Calculated properties

According to r²SCAN+rVV10, Ba2AuSe (Cmcm) has an enthalpy of formation of -1.52 eV atom⁻¹.
According to PBEsol, Sc2GaAl3 (R-3m) has an enthalpy of formation of -0.53 eV atom⁻¹.
According to r2SCAN, Cu2Mg2SbAs (Pm) has an enthalpy of formation of -0.35 eV atom⁻¹.
At the r2SCAN level, La2Pd3PtSn4 (P-4m2) shows an enthalpy of formation of -0.88 eV atom⁻¹.
At the r²SCAN+U level, MnCaO3 (Cmcm) shows an enthalpy of formation of -2.53 eV atom⁻¹. Experimentally, MnCaO3 (Pnma) has a formation enthalpy of -1238 kJ/mol (powder).
According to HSE06, Mg2Ca2Sr2Sb3As (Cm) has an enthalpy of formation of -1.10 eV atom⁻¹.
At the r²SCAN+rVV10 level, Al3InTe6 (P1) shows an enthalpy of formation of -0.50 eV atom⁻¹.
At the r²SCAN+SOC level, TaYN2 (R-3m) shows an enthalpy of formation of -1.55 eV atom⁻¹.
At the MACE-MPA-0 (machine-learned potential) level, NbK3O8 (I-42m) shows an enthalpy of formation of -1.55 eV atom⁻¹.
According to vdW-DF-cx, HgSn3Pb2Se6 (Cm) (remark: doubtful: it includes the strain energy of another functional's geometry) has an enthalpy of formation of -0.48 eV atom⁻¹.
At the r2SCAN level, LuFe2GeC (Cmcm) shows an enthalpy of formation of -0.36 eV atom⁻¹.
According to LDA, PtBaSi3 (I4mm) (remark: doubtful: it includes the strain energy of another functional's geometry) has an enthalpy of formation of -0.72 eV atom⁻¹.
According to HSE06, La2Zr2O7 (P21) (remark: doubtful: it includes the strain energy of another functional's geometry) has an enthalpy of formation of -3.61 eV atom⁻¹. Measurements on La2Zr2O7 (Fd-3m) find a formation enthalpy of -4102 kJ/mol (powder, 298 K, high-temperature oxide melt drop solution calorimetry).
According to MACE-MPA-0 (machine-learned potential), Pd2BaO4 (P2_1/m) has an enthalpy of formation of -1.14 eV atom⁻¹.
At the r2SCAN level, Cd3MgSr2 (Cm) shows an enthalpy of formation of -0.31 eV atom⁻¹.
According to r2SCAN, α-ThC2 has an enthalpy of formation of -0.39 eV atom⁻¹. In experiments on it, the formation enthalpy is -122.2 kJ/mol (monoclinic, 298 K).